Calculated properties

compound & space group & system & expt. & theory & computed electronic band gap [eV] \\
\hline
InHCl & Immm & - & - & HSE06 & 3.13 \\
ordered Cd$_{0.4}$Mg$_{0.6}$S$_{0.6}$Se$_{0.4}$ & Imm2 & (010)-plane biaxial strain: +1.6%, cell clamped out of plane & - & HSE06 & 2.76 \\
AgO$_2$Sc & R$\bar{3}$m & - & optical gap 3.8 eV (powder, diffuse reflectance) & PBEsol+SOC & 0.00 \\
C$_{10}$H$_{18}$O$_7$ & P2$_1$ & - & - & HSE06 & 6.63 \\
Br$_6$HgPdTl$_2$ & C2/m & - & - & HSE06 & 2.41 \\
γ-InSe & - & -1% isotropic strain within the (0001) plane & unstrained InSe (γ, R3m): band gap 1.29 eV & LDA & 0.36 \\
AuGaSe$_2$ & P4$_2$/m & - & - & DD-RSH-CAM & 3.91 \\
AmBrCl2 & Pm & - & - & HSE06 & 2.48 \\
Al$_2$O$_9$Sr$_3$Ti & P$\bar{3}$m1 & - & - & GAM & 0.00 \\
CNb$_2$ & Pnnm & - & NbC0.5 (alloy, orthorhombic): band gap 0 eV (a metal, no gap) & r2SCAN & 0.00 \\
As$_4$Ga$_6$InSb$_3$ & R3m & - & - & PBEsol & 0.00 \\
AsGd$_2$I$_2$ & P$\bar{3}$m1 & - & - & HSE06 & 0.00 \\
Au$_2$V & Immm & - & - & r2SCAN & 0.00 \\
C$_{24}$H$_{18}$N$_{10}$O$_{10}$ & P$\bar{1}$ & - & - & HSE06 & 3.18 \\
CaLa$_7$Mn$_8$O$_{24}$ & Pm & - & - & HSE06 & 0.00 \\
CdNa$_4$P$_2$ & Pmn2$_1$ & - & - & G0W0 with spin-orbit coupling & 0.92 \\